DFT results

Crystal  Symmetry  Case  Functional  Remark  Calculated band gap [eV]  lab value
LaTaN2O  Pbcm  -  HISS  -  2.72  LaTaN2O (C2/m): band gap 1.99 eV (powder, diffuse reflectance)
Mg6IrRh2  P-3m1  -  HSE06  -  0.00  -
C9H14N2O2  P21  -  r2SCAN+rVV10  -  4.81  -
HoPdZn  P-62m  -  r2SCAN  4f levels left out  0.00  -
Co6BSnPb  P4/nmm  -  r2SCAN  -  0.00  -
Dy2OSeF2  P63/m  -  HSE06  4f levels left out  3.85  -
2H-tungsten diselenide  -  -  evGW@r2SCAN  -  1.45  band gap 1.2 eV (indirect)
KAgCO3 (potassium silver carbonate)  Ibca  -  HSE06  -  3.81  -
ordered PbSe0.8Te0.2  C2/m  +1.5% uniaxial deformation along [001]  HISS  -  0.84  -
Pb3MnBr6Cl2  C2/m  -  r2SCAN+U+rVV10  -  3.23  -
InGaAlAs3  Imm2  -  DD-r2SCANH  -  1.40  -
Sc(HCO2)3 (scandium(III) formate)  R-3c  -  r2SCAN+rVV10  -  4.18  -
c-silicon  -  (311)-oriented surface, H-capped slab of thickness 13.1 Å  LAK  -  1.63  bulk Si (Fd-3m): band gap 1.1 eV (bulk)
Cd2PbSb2  P-3m1  -  HSE06  -  0.33  -
yttrium copper sulfide (YCuS2)  Cm  -  HSE12  -  2.86  -
rubidium calcium yttrium telluride (Rb3CaY3Te7)  R3m  -  HSE06  -  1.18  -